Computed values

Calculations on Pb2CoTeO6 [R-3] with r2SCAN+U yield an E_above_hull of 28 meV atom⁻¹, a ρ of 8.95 g cm⁻³ and a DFT+SOC formation energy of -1.237 eV per atom. Measurements on Pb2CoTeO6 (cubic, Fm-3m) find a density of 8.994 g/cm³ (single crystal, X-ray density from cell). Calculations on a sheet of HfSnS4 [Pmc21] (3 layers) with DFT-LDA yield a conduction band minimum below the vacuum level of 6.48 eV. Calculations on substitutional aluminum on the silicon site (AlSi) in CaSi(BO3)2 [R-3, No. 148] with r2SCAN with HSE06 band edges yield a ZPL (e⁻ capture at q = 0) of 6.09 eV, a relaxation energy for electron capture in charge state 0 of 1.40 eV, a mean phonon energy Eph for capture of an electron by the 0 charge state of 96 meV, a lower bound on the electron–phonon coupling strength (Huang–Rhys S) for electron capture at defect charge 0 of 14.6, a classical barrier for nonradiative electron capture in the 0 charge state of 3.93 eV and a luminescence peak if a centre of charge 0 captures an electron radiatively of 4.69 eV. With MACE-MPA-0+D3(BJ) (machine-learned potential), we obtain for a sheet of CaThI6 [C2/m] (1 layer) a cleavage energy Ecl of 0.21 J m-2. With rVV10, we obtain for Ti2Zr3S4Se6 [P3m1, No. 156] a calculated bandgap energy of 0.00 eV. With HSE06 hybrid DFT, we obtain for Sr3WO6 (tristrontium tungstate) [P21/c, No. 14] (temperature: 300) a highest principal lattice thermal conductivity at 300 K from the Peierls–Boltzmann equation with the HSE06 hybrid functional of 1.22 W m-1 K-1, an isotopically pure mean κL at 300 K (HSE06, BTE) of 1.17 W m-1 K-1, a fraction of the scattering of heat-carrying phonons arising from four-phonon (4ph) processes in an HSE06 Boltzmann transport calculation at 300 K of 14.2 %, a phonon MFP at 50% of cumulative κL at 300 K from the HSE06 Boltzmann transport equation of 5.6 nm, a lattice thermal conductivity along the a axis at 300 K from the Boltzmann transport equation with HSE06 of 1.14 W m-1 K-1 and a κL along b at 300 K (BTE, HSE06) of 1.17 W m-1 K-1. Calculations on RuZn6 [Fm-3m, No. 225] with TM yield a cell volume per atom of 14.7 Å³ per atom. Calculations on CaEuI4 [P2/m, No. 10] with r2SCAN+rVV10 yield a CB effective mass mn* within the layers of 0.55 m_e, an electron effective mass for density of states calculations of 0.59 m_e, an effective density of states in the conduction band at 300 K of 1.1e+19 per cm³, a CB1–CB2 separation within the CBM spin channel of 0.06 eV, an opposite-spin CB edge relative to the overall CB minimum of 0.30 eV and an effective mass (holes) of 27 m_e. With r2SCAN meta-GGA, we obtain for β-LaYbS3 a cell volume per atom of 23.9 Å³ per atom. As measured, it has a volume of 23.58 Å³/atom (diffraction). With r2SCAN meta-GGA, we obtain for FeCoSi2 [P21, No. 4] (remark: metallic, and in good metals electrons carry most of the heat) a ratio of bulk to shear moduli (K/G) of 1.61, a P-wave velocity VP of 8.02 km s⁻¹, a shear wave velocity of 4.68 km s⁻¹, an average sound velocity of 5.19 km s⁻¹, a TD of 701 K and a minimum lattice thermal conductivity of 2.0 W m-1 K-1. With DFT (PBEsol), we obtain for RuPtCoAl3 [P4mm, No. 99] ((001) plane strained biaxially by -3%) a strain perpendicular to the (001) plane of 2.879 %. Calculations on substitutional antimony on the bismuth site (SbBi) in half-Heusler ScNiBi [F-43m, No. 216] (under the most favorable growth conditions for the defect) with r2SCAN with HSE06 band edges yield an E_form (EF at midgap) of -0.03 eV.